Calculated properties

formula; space group; system; theory; remark; result; experiment
BiMoO8PRb2; Ibca, #73; at 300 K; r2SCAN; -; median group velocity of heat-carrying phonons 1.6 km/s; -
melt-quenched amorphous Si-Na-B-O (cation ratio Si:Na:B = 51:28:21); -; -; r2SCAN; a learned potential made the glass; static dielectric constant ε0 5.20; -
ClN3Pb; P21/m, #11; +2.4% uniaxial strain along [001], other dimensions held; r2SCAN; -; "mean NN distance 1.848 Å; minimum first-shell coordination distance d_min of Cl 2.970 Å; first-shell Cl bond distance (max.) 3.546 Å"; -
Al5LaO12Y2; I41/acd, #142; -; HSE06; -; "theoretical Eg^dir 5.90 eV; theoretical band gap with SOC 5.87 eV"; -
Bi3In12Mg; P4/mmm, #123; -; r2SCAN; -; formation enthalpy 0.02 eV per atom; -
F6SrZn2 (110); C2/m, #12; F-terminated, with F and Zn beneath; r2SCAN; -; specific surface energy 0.44 J/m²; -
CMo2Rh; P63/mmc, #194; -; MACE-MPA-0 (machine-learned potential); -; lowest optical phonon frequency at Γ (imaginary shown as negative) 67.66 1/cm; -
H8K2MgN4; P21/c, #14; negative charge carriers (e⁻); HSE06 + spin-orbit coupling; -; "maximum power factor divided by relaxation time at 300 K 2.8 ×10¹⁰ W/(m K² s); maximum power factor divided by relaxation time at 600 K 8.0 ×10¹⁰ W/(m K² s); maximum power factor divided by relaxation time at 900 K 14 ×10¹⁰ W/(m K² s)"; -
ZnPtPd2; P4/mmm; -; PET-OMAD-S (machine-learned potential); -; lowest optical phonon frequency at Γ (imaginary shown as negative) 125.1 1/cm; -
Pt5Ta3; Cmmm, #65; -; PET-OMat-S (machine-learned potential); -; "shear modulus (VRH average) 95.98 GPa; isotropic Young's modulus in the Voigt–Reuss–Hill (VRH) scheme 253.3 GPa; Poisson's ratio (Voigt–Reuss–Hill average) 0.320; longitudinal sound velocity vl (polycrystalline) 4.319 km/s; S-wave velocity of the polycrystalline material 2.224 km/s; Debye characteristic temperature from elastic data 292.8 K"; -
La2Se4Sr (112); I-42d, #122; -; r2SCAN+rVV10; -; specific surface energy 0.80 J/m²; -
N11Si6Y3; P4bm, #100; -; r2SCAN; signs depend on the cell's orientation; "electro-optic tensor element r13 -1.92 pm/V; electro-optic tensor element r33 -1.48 pm/V; electro-optic tensor element r51 -0.70 pm/V"; -
Ti3TaZn2; Pmmm; -; r2SCAN; -; "average net Bader charge per Ti atom 1.01 e; average net Bader charge per Ta atom -0.90 e; average net Bader charge per Zn atom -1.06 e"; -
AsBaLi; P-6m2, #187; -; HSE06; -; "theoretical Eg^dir 1.22 eV; theoretical band gap with SOC 1.20 eV"; -
CuNbSbSi; Cmcm, #63; -; r2SCAN; -; formation enthalpy -0.33 eV per atom; -
CeCsNiS3; Cmcm, #63; -; r2SCAN+rVV10; -; ΔE to next VB (same spin) 0.00 eV; -
AgBa3O9Te2; P-3m1, #164; -; r2SCAN; -; formation enthalpy -1.95 eV per atom; -
CuMnO3SeSr2; P4/nmm, #129; -; HSE06; -; largest on-site spin moment 3.707 μB; ordered moment 3.76 μB (for Mn, neutron powder diffraction)
Sr2Ni4SnAs3; P-4m2; -; r2SCAN; -; ρλ along the worst axis 24.4 ×10⁻¹⁶ Ω m²; -
C2Mn5; C2/c, #15; -; r2SCAN; -; C magnetic moment -0.09 μB; -
alpha-aluminum(III) oxide; R-3c, #167; carbon–carbon defect pair (C(O)–C(O)); HSE06; "C_O–C_O(+8) may not be converged; C_O–C_O(+6) may not be converged; the host may rearrange around C_O–C_O(+8); a level of C_O–C_O may be missing"; "ε(8+/6+) − Ev 0.30 eV; Ec − ε(8+/6+) 7.80 eV"; -
SrMnO4; P21/c; -; HSE06; -; highest Mn on-site moment magnitude within atom-centered spheres 0.83 μB; -
Ba2HfO4; I4/mmm, #139; fluorine substituting for oxygen (F(O)), site 4e at 0 0 0.16; HSE06; -; "ε(+/0) − Ev 4.85 eV; Ec − ε(+/0) 0.00 eV"; -
Ca2MgScSe4; P2/m; -; r2SCAN; -; "CIE 1976 lightness 43; CIELAB red-green coordinate a* -2; b* -7; chroma in the CIE L*a*b* colour space 8"; -